DFT results

Q: What does LDA give for α-gallium nitride?
A: The calculated band gap is 2.0 eV.
Experimentally, it has a band gap of 3.44 eV (2H, direct).

Q: What does vdW-DF3-opt2 give for ZrPtPb in F-43m (remark: without LO-TO splitting)?
A: The highest zone-center phonon is 173 cm⁻¹.

Q: What does r2SCAN give for the (112) face of Y2B4C in Immm, no. 71?
A: The surface energy is 1.5 J/m².

Task: estimate the r2SCAN+rVV10 result for In2Te2Se in Cc, no. 9.
Answer: electron density of states mass 0.15 m_e, effective density of conduction states at 300 K 1.5e+18 per cm³, distance to the next conduction band 0.13 eV, hole mass 0.67 m_e, hole density of states mass 1.2 m_e and effective density of valence states at 300 K 3.1e+19 per cm³

Q: What does r2SCAN with spin–orbit coupling give for IrPtZnO6 in P-31c, no. 163?
A: The orbital moments (spins along [120], Pt) is 0.050 μB.

Q: What does r2SCAN give for Ta2Cr3Mn in R-3m?
A: The resistivity times mean free path along worst axis is 26.2 ×10⁻¹⁶ Ω m².

Q: What does rVV10 give for Al2TeS in C2/m, no. 12?
A: The bulk modulus is 28 GPa.

Q: What does r2SCAN+rVV10 give for Al2TbGe2 in P-3m1, no. 164?
A: The density is 5.79 g/cm³, the energy above competing phases is -48 meV/atom and the states at Fermi level is 0.29 per eV per atom.

Q: What does r2SCAN give for AuCu3-type In3Th?
A: The volume is 26 Å³ per atom.
Experiment gives In3Th (Pm-3m) a volume of 30.51 Å³/atom (diffraction).

Task: estimate the r2SCAN result for LuZn3As3 in P63/mmc.
Answer: electron effective mass 0.36 electron masses

Q: What does BLYP give for InCu4Ca in F-43m, no. 216?
A: The volume is 17 Å³ per atom.

Task: estimate the PET-OMAD-S (machine-learned potential) result for Ga2Pt3Sr in P6/mmm, no. 191.
Answer: lowest optical phonon at the zone centre (negative if imaginary) 53.64 cm⁻¹

Q: What does r2SCAN give for orthorhombic silver indium sulfide (T = 300 K)?
A: The median free path (heat carriers) is 31 nm, the median speed (heat carriers) is 1.5 km/s and the median lifetime (heat carriers) is 20 ps.

Task: estimate the r2SCAN+rVV10 result for Ti2SbSe6 in C2/m.
Answer: elastic constant (C11) 44.1 GPa, elastic constant (C12) 21.7 GPa, elastic constant (C13) 33.5 GPa, elastic constant (C22) 105 GPa, elastic constant (C23) 22.3 GPa and elastic constant (C33) 59.0 GPa

Q: What does r2SCAN+U shifted to the HSE06 gap give for CrZnSF5 in P1, no. 1?
A: The refractive index at 589 nm (nearly perpendicular to the bc plane) is 1.60, the refractive index at 589 nm (at 7° from b) is 1.64 and the refractive index at 589 nm (at 21° from c) is 1.83.

Task: estimate the phonons alone in PBEsol, with the spins held in order, at 300 K result for FeNi2O4 in Fd-3m, no. 227.
Answer: phonon-limited resistivity at 300 K 316.43 μΩ cm and phonon-limited mean free path of electrons at 300 K 0.9 nm

Q: What does HSE06 give for SnY2At2 in R-3m, no. 166?
A: The calculated layer band gap is 0.40 eV.

Task: estimate the r2SCAN result for Mg2Pt5CuB2 in P4/mbm.
Answer: absorption of a small sphere in water (400 to 700 nm) 17 μm²/μm³ and absorption of a small sphere in water (700 to 1350 nm) 4.5 μm²/μm³

Q: What does r2SCAN with spin–orbit coupling give for NbNiIn in F-43m?
A: The valence spin splitting is 0.00 meV, the conduction spin splitting is 0.00 meV and the conduction spin splitting coefficient α is 0.23 eV Å.

Q: What does the study of doping limits (r2SCAN+rVV10, against HSE06's band edges) give for InCdAsS in R3m, no. 160?
A: The n-type doping limit below the conduction-band bottom is -0.53 eV and the lower doping limit is -0.53 eV.

Task: estimate the MS2 result for Cd4P2I3 in Pbca, no. 61.
Answer: calculated band gap 1.9 eV

Task: estimate the PBEsol result for HgCd2MgS4 in I-42m, no. 121 (ε_biax = +0.5% in the (001) plane).
Answer: energy relative to the unstrained cell 0.175 meV/atom and mean in-plane stress, positive in tension 0.231 GPa

Task: estimate the r2SCAN result for Cs2SnF6 (cesium hexafluorostannate) in P-3m1, no. 164.
Answer: volume 19 Å³ per atom

Q: What does r2SCAN give for Ca4SrBa in F-43m, no. 216?
A: The reflectance (450 nm) is 68 %, the reflectance (550 nm) is 73 %, the reflectance (633 nm) is 71 % and the reflectance (650 nm) is 70 %.

Task: estimate the r2SCAN result for Ir5TiSc2B2 in P4/mbm, no. 127.
Answer: electrons per atom (filled shells, B 2p) 2.6 and band centre from the Fermi level (filled shells, B 2p) -5.54 eV

Q: What does PBEsol give for AlSc3Ga2N4P2 in Cm, no. 8 (remark: doubtful)?
A: The hole mass (harmonic mean over directions) is 1.538 m_e.

Task: estimate the HSE06 result for CH3O7PrS in P43, no. 78 (remark: 4f levels left out).
Answer: calculated least direct gap 6.45 eV

Task: estimate the SCAN result for MnP-type PdGe in Pnma.
Answer: volume 16 Å³ per atom
In the lab, PdGe (Pnma) shows a volume of 15.75 Å³/atom (diffraction).

Q: What does r2SCAN give for TmNaS2 in R-3m, no. 166?
A: The isochoric specific heat at 298 K is 0.362 J/(g K).

Task: estimate the evGW0 from r2SCAN result for Si2H2S3 in P-421c, no. 114.
Answer: least direct gap by evGW0 5.53 eV

Task: estimate the r2SCAN shifted to the HSE06 gap result for Al3HoPb2O8 in Pn-3m, no. 224 (remark: 4f levels left out).
Answer: refractive index at long wavelengths 1.90, electronic permittivity 3.62, refractive index at 589 nm 1.95, Abbe number 28, onset of direct absorption at 1 per μm 4.44 eV and calculated onset above band gap 0.36 eV

Q: What does r2SCAN give for RuAs3O9 in P-1, no. 2?
A: The formation energy is -1.1 eV per atom.